DFT results

* Ba2Au17 (space group R-3m, no. 166): a learned potential, Reuss's bound at 300 K, on a structure that the potential relaxed and DFT didn't Reuss bulk modulus at 300 K by a learned potential 118.3 GPa
* CsNaPd4As4 (space group C2/m, no. 12): r2SCAN formation energy -0.51 eV/atom
* AgNi2Cl7 (space group P2/c): r2SCAN volume 25.9 Å³/atom
* CsZnAlAs2 (space group I-4m2, no. 119): HSE06 calculated least direct gap 1.27 eV
* VSnS2Se2 (space group C2/m), sheet, 1 layer: PBE+D3(BJ) cleavage energy 0.41 J/m2
* rock-salt YBi (space group Fm-3m, no. 225): PBEsol bulk modulus 59 GPa
* CuRh2O4 (space group I41/amd): r2SCAN largest atomic moment 0.43 μB, magnetisation 0.15 T, size of the spin polarisation at Fermi level 94 %, lead of parallel spins over the best other order 12 meV per magnetic atom [experiment: ordered moment = 0.56 μB (tetragonally distorted spinel, powder, for Cu, 4 K, neutron scattering)]
* SmSI (space group R-3m, no. 166): vdW-DF-cx (remark: 4f moments left out) magnetic moment 0.00 μB/atom
* ScInN2 (space group P4/mmm, no. 123), external pressure of 6 GPa: PBEsol volume 11.6 Å³/atom
* MnI2 (space group P-3m1): HSE06 narrowing of the HSE06 gap on aligning the spins 0.52 eV, HSE06 gap with parallel spins 3.10 eV
* Li3Ti2O5 (space group C2/m, no. 12): PBEsol density 3.83 g/cm³, states at Fermi level 0.19 per eV per atom
* ReSTe (space group P63mc, no. 186), two-dimensional structure, thickness 1 layer: PBE+D3(BJ) cleavage energy 0.69 J/m2
* Zr2RuSi (space group P63/mmc, no. 194): PBEsol density 7.053 g/cm³, mean distance to the nearest neighbour 2.709 Å, lattice constant a 3.330 Å, lattice constant c 15.28 Å, mean distance from the Si site to its 6 nearest neighbours 2.712 Å
* Mg2ZnO3 (space group P-3m1, no. 164), uniaxial strain ε = -2.4% along [0001]: PBE static dielectric constant 14.5
* Co3Cr3Se8 (space group R-3m): r2SCAN bipolar splitting 0.13 eV
* LaRh (100) surface (space group Fm-3m, no. 225): PBE surface energy 0.70 J/m2
* cubic K3Sb: PBEsol lowest optical phonon at the zone centre (negative if imaginary) 63.91 cm⁻¹, birefringence (extraordinary less ordinary index) 0.000
* alpha-CsCl (space group Pm-3m): LDA volume 31.1 Å³/atom [experiment: volume = 35.04 Å³/atom (diffraction)]
* Si(OH)4 (space group I41/a, no. 88): r2SCAN+rVV10 density 1.72 g/cm³, energy above competing phases 58 meV/atom, cohesive energy 4.51 eV/atom
* NaCl-type KI: PBEsol lattice constant a 7.014 Å, density 3.195 g/cm³, mean distance to the nearest neighbour 3.507 Å, mean distance from I to its 6 nearest neighbours 3.507 Å [experiment: a = 7.066 Å (fcc, 298 K), density = 3.13 g/cm³ (B1)]
* cubic SrF2 (space group Fm-3m, no. 225), -0.8% equibiaxial strain in (001): PBEsol density 4.393 g/cm³, mean distance to the nearest neighbour 2.489 Å, shortest distance from Sr to its first shell of neighbours 2.489 Å, longest distance from Sr to its first shell of neighbours 2.489 Å, strain normal to the (001) plane 0.611 % [experiment: unstrained SrF2 (Fm-3m): density = 4.295 g/cm³ (220 K)]
* HgAu2S4 (space group P-1, no. 2): r2SCAN+rVV10 formation energy -0.02 eV/atom
* HfZr2CN2 (space group P3m1, no. 156): PBEsol lowest optical phonon at the zone centre (negative if imaginary) 126.2 cm⁻¹, resistivity from phonons at 300 K (in the basal plane) 13.72 μΩ cm, resistivity from phonons at 300 K (along c) 13.76 μΩ cm, electron-phonon coupling constant λ 0.584, electrons' mean free path at 300 K 6.840 nm
* LiCoCrO3(PO4) (space group P1, no. 1): r2SCAN+U largest atomic moment 2.56 μB, magnetisation 0.00 T, lead of parallel spins over the best other order -2.4 meV per magnetic atom
* Cs2LiLaBi2 (space group P42/nmc, no. 137): r2SCAN density 5.25 g/cm³, energy above competing phases 2 meV/atom, cohesive energy 2.72 eV/atom
* MgHgSe2 (space group P3m1, no. 156), uniaxial strain ε = -2.25% along [1-100]: HSE06@PBE calculated smallest direct gap 1.066 eV
* CdZn2In2O6 (space group R3m, no. 160): PBEsol formation energy -1.42 eV/atom
* Li2ThSe3 (space group C2/m, no. 12): rev-vdW-DF2 density 5.67 g/cm³, energy above competing phases 23 meV/atom
* Pd2SnPo (space group P-6m2, no. 187), wavelength: 633, thickness: 10: PBE chroma C* 11, share of sunlight that a flat surface absorbs 33 %, share of daylight that a film 10 nm thick passes 27 %, width of the hyperbolic range of photon energy 0.00 eV
* KMgAl2P3 (space group P42/mmc): r2SCAN density 2.13 g/cm³, cohesive energy 3.52 eV/atom
* Fe2RhCl6 (space group Pnnm, no. 58): r2SCAN+rVV10 volume 19.8 Å³/atom
* Li2CaSi3 (space group P6/mmm, no. 191): PBEsol formation energy -0.29 eV/atom